With DFT (r2SCAN), we obtain for cubic Mg₂Pd₆B [Fm3̄m] a V/N of 15 A^3/atom. With DFT-PBE, we obtain for α-quartz silicon(IV) oxide [P3₁21] (+2.4% (0001) biaxial strain) a V/N of 14 A^3/atom. Experimentally, unstrained SiO2 (P3121) has a volume of 12.58 Å³/atom (diffraction). With DFT (LDA), we obtain for cubic columbium carbide a V/N of 11 A^3/atom. In the lab, it shows a volume of 11.16 Å³/atom (diffraction). With PET-OMat-S (machine-learned potential), we obtain for Ta2O5 [Pmm2] a V/N of 13 A^3/atom. As measured, Ta2O5 (Pmmm) has a volume of 12.73 Å³/atom (diffraction). Calculations on orthorhombic Ni(NH₃)₂Br₂ [Imm2] with r2SCAN+rVV10 yield a V/N of 13 A^3/atom. Calculations on V2B3 [Cmcm] (no spin) with DFT (r2SCAN) yield a V/N of 8 A^3/atom. When V2B3 (Cmcm) is measured, the volume is 8.41 Å³/atom (diffraction). With DFT-PBEsol, we obtain for MoP [P-6m2] a V/N of 14 A^3/atom. When MoP (P-6m2) is measured, the volume is 14.35 Å³/atom (diffraction). With DFT-PBE, we obtain for tetragonal Sc₂MnRh₅B₂ [P4/mbm] a V/N of 13 A^3/atom. As measured, it has a volume of 13.43 Å³/atom (diffraction). With DFT-PBE, we obtain for hexagonal Co₄NiPt [P6̄] a V/N of 12 A^3/atom. With rSCAN, we obtain for HfSiC2 [P3m1] (+1% uniaxial strain along [1-100]) a V/N of 13 A^3/atom. Calculations on TmLuS3 [R3] with DFT (r2SCAN) yield a V/N of 25 A^3/atom. With DFT-PBEsol, we obtain for ε-dititanium nitride (+2.4% (001) biaxial strain) a V/N of 12 A^3/atom. Measurements on unstrained Ti2N (P42/mnm) find a volume of 12.37 Å³/atom (diffraction).